Computed values

We ran HSE on potassium technetium fluoride (K₂TcF₆) (#164) and found that its high-frequency dielectric constant is 2.21, its RI is 1.49, its refractive index anisotropy (Δn) is 0.023, its reflectivity below the band gap is 0.038 and its electronic contribution to the polarizability is 9.15 Å³ per formula unit. When ThHTeBr (R3m) is calculated with r2SCAN+rVV10, the effective mass of electrons is 1.60 mₑ. We ran r2SCAN+rVV10 on barium manganese sulfide (Ba₂MnS₄) (#62) and found that its electric field gradient Vzz at Mn is -4.07 ×10²¹ V/m², its EFG asymmetry (Mn) is 0.57, its Mn quadrupolar coupling constant CQ (absolute value) is 32.5 MHz and its highest nuclear quadrupole resonance frequency of manganese is 9.23 MHz. We ran r2SCAN+rVV10 on amorphous La55Al40Ta5 oxide (remark: a learned potential made the glass) and found that its volumetric mass density is 5.368 g/cm³, its modulus of elasticity in tension is 90.186 GPa, its average coordination number of the cations is 5.746, its average bond distance is 2.261 Å and its ΔEf is -3.526 eV atom⁻¹. We ran r2SCAN+D3(BJ)-ATM+SOC on Be₃Zn₃Te₄Se₂ (#1) and found that its formation enthalpy is -0.57 eV atom⁻¹. We ran r²SCAN on Co₃Sn₃Ge₃IrTe₆ (#148) and found that its elastic shear modulus is 60 GPa and its modulus of elasticity in tension is 145 GPa. We ran r²SCAN on SrMg(SO₄)₂ (#148) (at a temperature of 600 K) and found that its single-grain lattice thermal conductivity κl (a axis, 100 nm grain) is 1.4 W m⁻¹ K⁻¹, its phonon thermal conductivity in the b direction inside one 100 nm grain is 1.4 W m⁻¹ K⁻¹ and its grain-interior phonon thermal conductivity parallel to c at 100 nm grain size is 0.94 W m⁻¹ K⁻¹. When Cl on O's site in Sn2(SO4)3 (P-1) (site 2i at 0.32 0.39 0.86) is calculated with HSE, the (+/-) charge transition level above the VBM is 2.49 eV and the (+/-) charge transition level below the CBM is 2.13 eV. When the Rh-Cu-Ga compound RhCuGa₂ (#119) is calculated with r²SCAN, the cell volume per atom is 13.4 Å³/atom. We ran r²SCAN on Cr2S3 (R-3c) and found that its Curie transition temperature is 242 K, its magnetic ordering temperature in the mean-field approximation is 315 K, its Curie–Weiss temperature is 315 K, its bandwidth of the spin-wave dispersion is 98 meV, its spin stiffness D is 119 meV Å² and its micromagnetic exchange constant is 3.3 pJ/m. Experimentally, Cr2S3 (R-3) has a Curie temperature of 120 K (roughly). Experimentally, Cr2S3 (rhombohedral, R-3) has a Curie-Weiss temperature of -610 K (fitted over 245-940 K). When C₁₄H₁₇N₃O₄ (#2) is calculated with r2SCAN+rVV10 shifted to the HSE06 gap, the refractive index for 589 nm light polarised at an angle of 27° to the a-axis is 1.54, the refractive index for 589 nm light polarised at an angle of 34° to the b-axis is 1.93 and the refractive index at 589 nm at 53° to the c axis is 2.37. We ran r²SCAN on the Nb-Be compound NbBe₁₂ (#139) and found that its elastic shear modulus is 149 GPa, its modulus of elasticity in tension is 328 GPa, its Poisson ratio is 0.10, its ρ_calc is 2.97 g/cm³, its bulk modulus −V(∂P/∂V) is 137 GPa and its universal elastic anisotropy index is 0.22. Experiment gives it a shear modulus of 85.8 GPa (D2b, highly anisotropic compound), a Young's modulus of 220 GPa (D2b, highly anisotropic compound), a Poisson's ratio of 0.291 (D2b, highly anisotropic compound), a density of 2.92 g/cm³ (X-ray) and a bulk modulus of 177 GPa (D2b).